Computed values

At the HSE06 hybrid DFT level, Ba₂BiNbO₆ [R3̄] shows a calculated smallest direct gap of 3.18 eV. Measurements on Ba2BiNbO6 (double perovskite, R-3) find a smallest direct gap of 3.24 eV (film, UV-vis transmission and reflection). At the r²SCAN+rVV10 level, cotunnite-type PbBr2 [Pnma] shows a m*_DOS,e of 0.98 m0, a minimum directional electron effective mass of 0.30 m0, an electron effective mass in the heaviest direction of 2.03 m0, an energy separation to the next conduction band at the CBM of 0.66 eV, a hole density-of-states effective mass of 1.61 m0 and an effective hole mass mh* along the direction of smallest mass of 0.90 m0. At the r2SCAN meta-GGA level, CsRbK₄O₃ [Ama2] shows a formation energy from the elements of -1.12 eV per atom. At the r2SCAN meta-GGA level, an AuCuSn₈(010) slab [C222] (17.4 Å film) (remark: doubtful: it includes the strain energy of another functional's geometry) shows a surface energy σ of 0.41 J/m2. According to r2SCAN meta-GGA, ordered VMo₄Ge₁.₅Si₁.₅ [C2] has an a-axis lattice constant of 10.84 Å, a unit-cell parameter b of 9.721 Å and a c-axis lattice parameter of 4.844 Å. According to r2SCAN meta-GGA, Ru2SiP [Pmc21] has a mean atomic volume of 13.3 Å³/atom. According to r2SCAN meta-GGA, HfFe2Ge2 [Pbcm] has a mass per unit volume of 10.00 g/cm^3, a cohesive energy of 4.97 eV per atom and a density of states at the Fermi level of 0.43 per eV per atom. At the r2SCAN meta-GGA level, CsCu₃O₂ [P3̄m1] shows an electronic dielectric constant of 4.49, a minimum optical phonon frequency at q = 0 of 43 cm⁻¹ and a highest zone-centre phonon wavenumber with the longitudinal-optical (LO) correction of 640 cm⁻¹.